DFT results

r²SCAN+rVV10 predicts that monoclinic CsSb5Te8 (C2/m, #12) has an atomic volume of 36.0 Å³ per atom.
EAM (force field) gives Al (ε_biax = -0.75% in the (001) plane) an atomic volume of 16.5 Å³ per atom. Experimentally, unstrained Al (Fm-3m) has a volume of 16.41 Å³/atom (diffraction).
r²SCAN+U+rVV10 gives cubic perovskite CsF3Mn an atomic volume of 16.0 Å³ per atom.
r²SCAN+rVV10 gives monoclinic Ni3Se4 an atomic volume of 16.7 Å³ per atom. In experiments on it, the volume is 16.79 Å³/atom (diffraction).
r2SCAN predicts that BaOs2O6 (Amm2) has an atomic volume of 13.8 Å³ per atom.
r2SCAN gives Li2CuAs (P63/mmc) an atomic volume of 14.8 Å³ per atom.
r²SCAN+rVV10 predicts that cubic Mg2Pt (Fm-3m, #225) has an atomic volume of 19.9 Å³ per atom.
PBEsol gives Al2PN (P-4m2) an atomic volume of 14.8 Å³ per atom.